Computed values

When RuOF2 (space group P21/c) is calculated with r²SCAN, the theoretical minimum direct band gap is 0.65 eV.
We ran HSE on UHSeS (space group R3m) and found that its theoretical minimum direct band gap is 1.90 eV.
When NaUCl5 (space group C2/c) is calculated with HSE, the theoretical minimum direct band gap is 3.35 eV.
We ran HSE on K3Rh3NpS8 (space group R-3m) and found that its theoretical minimum direct band gap is 2.03 eV.
We ran HSE on NbIBr3 (space group Immm) and found that its theoretical minimum direct band gap is 1.71 eV and its theoretical Eg^SOC is 1.59 eV.
We ran HSE on Pb2O3 (space group R-3) and found that its theoretical minimum direct band gap is 3.07 eV, its theoretical Eg^SOC is 2.58 eV and its theoretical spin-orbit-corrected direct band-gap energy is 3.01 eV.
When Rb4ThO4 (space group C2/m) is calculated with HSE, the theoretical minimum direct band gap is 2.54 eV, the theoretical Eg^SOC is 2.19 eV and the theoretical spin-orbit-corrected direct band-gap energy is 2.41 eV.
When Zr2Nb3Co4CuSn5 (space group I-4m2) is calculated with HSE, the theoretical minimum direct band gap is 0.76 eV.
When C24H22N4O8S2 (space group P-1) is calculated with HSE, the theoretical minimum direct band gap is 3.48 eV and the theoretical Eg^SOC is 3.47 eV.
When YSc3O6 (space group Ia-3) is calculated with HSE, the theoretical minimum direct band gap is 5.48 eV.
We ran HSE on Eu(OH)2Cl (space group P21/m) and found that its theoretical minimum direct band gap is 2.88 eV.
We ran HSEsol on ordered Hg0.5Cd0.5SiAs2 (space group I-4) and found that its theoretical minimum direct band gap is 1.08 eV, its theoretical Eg^SOC is 1.03 eV, its D_calc is 5.95 g cm⁻³ and its ΔE vs. competing phases is 1 meV atom⁻¹.
When Bi2TeSe2 (space group R3m) is calculated with r2SCAN+rVV10, the theoretical minimum direct band gap is 0.63 eV and the theoretical Eg^SOC is 0.08 eV. When Bi2TeSe2 (alloy, R-3m) is measured, the band gap is 0.25 eV (ARPES at 10-80 K).
We ran r2SCAN+rVV10 on La2YS5 (space group P-1) (spin-paired calculation) and found that its theoretical minimum direct band gap is 1.20 eV.
We ran HSE on Li5UO5 (space group C2/m) and found that its theoretical minimum direct band gap is 3.90 eV.
When Na2TlMnF8 (space group C2/m) is calculated with HSE, the theoretical minimum direct band gap is 3.70 eV and the theoretical Eg^SOC is 3.70 eV.
When Na5AcO4 (space group C2/m) is calculated with r²SCAN, the theoretical minimum direct band gap is 2.71 eV and the theoretical Eg^SOC is 2.65 eV.
When Ca2Ni3O8 (space group C2/m) is calculated with HSE, the theoretical minimum direct band gap is 2.69 eV and the theoretical Eg^SOC is 2.47 eV.
We ran r2SCAN+rVV10 on C26H18Br4CuN4O2 (space group P-1) and found that its theoretical minimum direct band gap is 0.73 eV.
When Ba4CaCu2V4F28 (space group C2) is calculated with HSE, the theoretical minimum direct band gap is 2.03 eV.
We ran r²SCAN on BiPoO4 (space group Cc) and found that its theoretical minimum direct band gap is 1.33 eV and its theoretical Eg^SOC is 1.18 eV.
When Sr4OI6 (space group P63mc) is calculated with HSE, the theoretical minimum direct band gap is 4.78 eV, the theoretical Eg^SOC is 4.57 eV and the theoretical spin-orbit-corrected direct band-gap energy is 4.57 eV.
We ran GW (G0W0 from r2SCAN) on CaV2O5 (space group Pmmn) and found that its theoretical minimum direct band gap is 2.66 eV, its theoretical Eg^SOC is 2.66 eV, its Z_VBM is 0.69 and its QP renormalization factor Z_CBM is 0.70.
We ran r2SCAN+U on AgCu2RuF8 (space group P-1) and found that its theoretical minimum direct band gap is 0.52 eV.
We ran HSE on zincblende MnTe and found that its theoretical minimum direct band gap is 2.79 eV and its theoretical Eg^SOC is 2.64 eV. Experimentally, MnTe (zincblende, F-43m) has a band gap of 3.2 eV (film) and a band gap of 3.2 eV (film, metastable, MBE-grown).
We ran HSE on C2H6O2S (space group Cmcm) and found that its theoretical minimum direct band gap is 7.99 eV and its theoretical Eg^SOC is 7.99 eV.
When MgBeS2 (space group Cm) is calculated with r²SCAN, the theoretical minimum direct band gap is 3.96 eV.
When Na2PtS3 (space group C2/m) is calculated with HSE, the theoretical minimum direct band gap is 2.31 eV, the theoretical Eg^SOC is 2.07 eV and the theoretical spin-orbit-corrected direct band-gap energy is 2.33 eV.
When Li2MnRhO6 (space group C2) is calculated with HSE, the theoretical minimum direct band gap is 1.59 eV.
We ran HSE on Cs2NpSnTe4 (space group P2/m) and found that its theoretical minimum direct band gap is 0.53 eV.
We ran HSE on Ta3TeIBr6 (space group P3m1) and found that its theoretical minimum direct band gap is 1.46 eV, its theoretical Eg^SOC is 1.46 eV and its theoretical spin-orbit-corrected direct band-gap energy is 1.46 eV.
We ran HSE on BaIr2P2 (space group P3221) and found that its theoretical minimum direct band gap is 0.49 eV.